Argon (Ar)'s first ionisation energy is 15.76 eV.

For tin (Sn), the first ionisation energy is 7.34 eV.

The measured first ionisation energy of zinc (Zn) is 9.39 eV.

Tables give the first ionisation energy of ytterbium (Yb) as 6.25 eV.